First-principles data

| Crystal | Space group | Functional | E_form [eV/atom] | observed |
|---|---|---|---|---|
| Nb4SnB2As | P-6m2 | r2SCAN | -0.65 | - |
| KSbSeTe | R3m, #160 | r2SCAN | -0.70 | - |
| AgNpO2(SeO3) | P21/c | r2SCAN | -1.81 | - |
| Ca5(PO4)3F | P63/m | LAK | -3.28 | formation enthalpy = -13744 kJ/mol for Ca10(PO4)6F2 (apatite, 298.15 K) |
| Ni2AgMo | I-4m2, #119 | BEEF-vdW | 0.38 | - |
| In2ZnSr8 | C2/m, #12 | r2SCAN | -0.27 | - |
| NiAs-type PtSb | P6_3/mmc, #194 | AM05 | -0.42 | formation enthalpy = -105 kJ/mol (298.15 K, direct synthesis calorimetry) |
| Fe2W4Ge | I4/mmm, #139 | r2SCAN | 0.02 | - |